First-principles data

## Mo₃PtN (No. 221)
DFT-r2SCAN results
V/N: 13.6 Å³/atom

## Ni₃In₄Sn (No. 99), uniaxially strained by +2.25% along [110]
DFT-r2SCAN results
V/N: 18.3 Å³/atom

## Na₂Pb₃ThTe₆ (No. 12)
r2SCAN+rVV10 results
V/N: 33.6 Å³/atom

## TlPO3 (P21/c)
DFT-r2SCAN results
V/N: 16.4 Å³/atom

## Ba₂WAlO₆ (No. 225)
DFT-HSE06 results
V/N: 12.3 Å³/atom

## strontium stannate (No. 148)
DFT-HSE06 results
V/N: 14.7 Å³/atom
experimental value: SrSnO3 (Pnma): volume 13.07 Å³/atom (diffraction)

## C₆H₆N₂OS₂ (No. 4)
r2SCAN+rVV10 results
V/N: 11.1 Å³/atom
experimental value: volume 11.79 Å³/atom (203 K, diffraction)

## Sc₂RuCu (No. 225)
DFT-PBEsol results
V/N: 16.1 Å³/atom

## InAl2NAs2 (Imm2), -1.5% biaxial strain in the (100) plane
BLYP results
V/N: 21.0 Å³/atom

## EuCd2P2 (P-3m1)
DFT-PBE results
V/N: 23.3 Å³/atom

## In₂STeSe (No. 9)
DFT-r2SCAN results
V/N: 31.5 Å³/atom

## Bi₃(TeO₆)(BO₃) (No. 173)
DFT-r2SCAN results
V/N: 14.1 Å³/atom
experimental value: volume 13.97 Å³/atom (293 K, diffraction)